Simulation summary

Formula & Symmetry & Functional & Result & expt. \\
\hline
Mn$_3$Se$_2$S & Pmmn & r2SCAN+rVV10 & calculated direct gap E$_g$^dir 1.02 eV & - \\
MnZrF$_6$·5H$_2$O & C2 & HSE & calculated direct gap E$_g$^dir 5.73 eV & - \\
BiTaO4 & Pnna & HSE & calculated direct gap E$_g$^dir 4.49 eV; calculated E$_g$^SOC 4.18 eV & BiTaO4 (P-1): band gap = 2.77 eV (powder, UV-visible diffuse reflectance); BiTaO4 (phase not stated): band gap = 2.6 eV \\
ThGaKCl$_6$ & P$\bar{3}$1c & HSE & calculated direct gap E$_g$^dir 4.66 eV; calculated E$_g$^SOC 4.63 eV; calculated SOC-corrected minimum direct gap 4.67 eV & - \\
ZnCrAs2O7 & P21/c & HSE & calculated direct gap E$_g$^dir 2.22 eV & - \\
RhBr$_3$ & P$\bar{3}$1c & HSE & calculated direct gap E$_g$^dir 2.62 eV; calculated E$_g$^SOC 2.57 eV & - \\
HfSnO4 & P2/c & HSE & calculated direct gap E$_g$^dir 5.25 eV; calculated E$_g$^SOC 5.21 eV & - \\
Ca2CrZrO6 & P21/c & HSE & calculated direct gap E$_g$^dir 2.54 eV & - \\